Compound & Space group & System & Theory & Result & experimental value \\
\hline
Al & Fm-3m & +1.6% biaxial strain in the (111) plane, other dimensions held & DFT-LDA & in-plane ρ$_0$ × λ (⊥ c) 4.856 10⁻¹⁶ Ω m²; c-axis resistivity–mean free path product 5.037 10⁻¹⁶ Ω m²; strain-induced change in total energy 5.159 meV per atom; avg. in-plane stress (+ = tension) 3.067 GPa & - \\
cubic F$_6$NaP & Fm$\bar{3}$m & (001)-plane biaxial strain: +3% & CHGNet 0.3.0 (machine-learned potential) & cell volume per atom 16 Å³/atom & unstrained F6NaP (Fm-3m): volume = 13.79 Å³/atom (diffraction) \\